MoO3-II, -1% biaxial strain in the (001) plane
functional: r2SCAN+rVV10
lattice constant a: 3.863 Å
lattice constant b: 3.649 Å
lattice constant c: 7.132 Å
density: 4.887 g/cm³
mean distance to the nearest neighbour: 1.757 Å
shortest distance from Mo to its first shell of neighbours: 1.674 Å
experiment: MoO3 (P21/m): a = 3.954, b = 3.687, c = 7.095 Å (on the paper's own axes); unstrained MoO3 (orthorhombic, Pnma): density = 4.69 g/cm³

RhTlCs2F6 (Fm-3m)
functional: DD-r2SCANH
calculated smallest direct gap: 6.444 eV
median energy of the optical transitions: 15.08 eV

spinel MgEr2Se4
functional: r2SCAN+rVV10
shear modulus: 22 GPa
Young's modulus: 58 GPa

AgZn3C4O12 (C2)
functional: r2SCAN and HSE06
static dielectric constant: 11.2